First-principles data

r2SCAN+D3(BJ) gives SbS₂ in P2₁ a mean atomic volume of 24.0 Å³ per atom.
r2SCAN predicts that Mg5Rh4Ag in P4/mmm has a mean atomic volume of 15.3 Å³ per atom.
r2SCAN predicts that Sc3Rh2Sn in P4/mmm has a mean atomic volume of 18.7 Å³ per atom.
r2SCAN+U predicts that CoV₃(PO₄)₄ in P1 has a mean atomic volume of 11.4 Å³ per atom.
PET-OMat-S+D3(BJ) (machine-learned potential) gives CuNCO in P2₁/m (-1.5% biaxial strain in the (001) plane) a mean atomic volume of 13.2 Å³ per atom.
r2SCAN predicts that SnNb2WO8 in Amm2 has a mean atomic volume of 13.3 Å³ per atom.
r2SCAN+U predicts that a random alloy of Ni0.875Mg0.125MoO4 in P2/c has a mean atomic volume of 10.7 Å³ per atom.
r2SCAN+rVV10 gives Zr3Te4 in P63/m a mean atomic volume of 30.0 Å³ per atom.
PET-MAD-S 1.6 (machine-learned potential) predicts that InBPSb in P4̄m2 has a mean atomic volume of 20.9 Å³ per atom.
r2SCAN predicts that CaMg2Cu9 in R-3m has a mean atomic volume of 14.3 Å³ per atom.
r2SCAN gives Pd₄Pt₂Bi in C2/m a mean atomic volume of 16.2 Å³ per atom.
r2SCAN+U predicts that NiFeHfO₅ in Cmc2₁ has a mean atomic volume of 12.0 Å³ per atom.
r2SCAN gives Mg₃Pd₆Cu in P2₁/m a mean atomic volume of 15.0 Å³ per atom.
HSE06 predicts that In₅N₂PSbAs in Cm has a mean atomic volume of 22.8 Å³ per atom.
HSE06 predicts that Ga₂S₂Te in Cc has a mean atomic volume of 26.4 Å³ per atom.
r2SCAN predicts that NpCu5Al7 in Imm2 has a mean atomic volume of 14.7 Å³ per atom.
r2SCAN gives MgAu₆Al₅ in Cmmm a mean atomic volume of 16.3 Å³ per atom.
vdW-DF3-opt2 gives ordered K₂Te₀.₅Se₀.₅ in P4/mmm a mean atomic volume of 40.3 Å³ per atom.
r2SCAN predicts that Cu₂Al₂O₅ in C2/m has a mean atomic volume of 9.7 Å³ per atom.
As measured, Ag (Fm-3m) has a volume of 17.05 Å³/atom (293 K, diffraction). EAM (force field) gives Ag in Im-3m a mean atomic volume of 17.7 Å³ per atom.
r2SCAN predicts that Sc₂NiSn in P2₁/m has a mean atomic volume of 19.6 Å³ per atom.
r2SCAN+U gives Ba₄La₂Cu₆O₁₃ in Fmmm a mean atomic volume of 14.7 Å³ per atom.
r2SCAN gives La₃Ga₄Ge₄ in Immm a mean atomic volume of 22.6 Å³ per atom.
r2SCAN gives BaLu2PdO5 in Pnma a mean atomic volume of 13.8 Å³ per atom.
r2SCAN+U gives Cu₂Mg₃(PO₄)₃ in C2/c a mean atomic volume of 10.9 Å³ per atom.
MACE-MPA-0+D3(BJ) (machine-learned potential) predicts that Al2MoO6 in P42/mnm has a mean atomic volume of 9.8 Å³ per atom.
optB88-vdW gives BaAg₂Si₂ in I4/mmm (+2% biaxial strain in the (110) plane) a mean atomic volume of 22.5 Å³ per atom.
r2SCAN predicts that Ni₇Sn₃ in C2/m has a mean atomic volume of 13.2 Å³ per atom.
r2SCAN+rVV10 gives Ta₃In in Pm3̄n a mean atomic volume of 18.4 Å³ per atom.
SevenNet-0 (machine-learned potential) gives Zr₅NiPt₂ in P4̄m2 a mean atomic volume of 18.8 Å³ per atom.
r2SCAN+rVV10 gives RbNaTiS₃ in Cmcm a mean atomic volume of 25.6 Å³ per atom.
r2SCAN predicts that NiRh3Ir3 in P63/m has a mean atomic volume of 13.6 Å³ per atom.